DFT results

Q: What does an estimate of Ce³⁺'s light (PBEsol ΔSCF and a learned potential's force constants) give for Lu2Si4CN6 (P2_1/c, no. 14)?
A: The est. emission FWHM per band (Ce³⁺ doublet, 300 K) is 227 meV.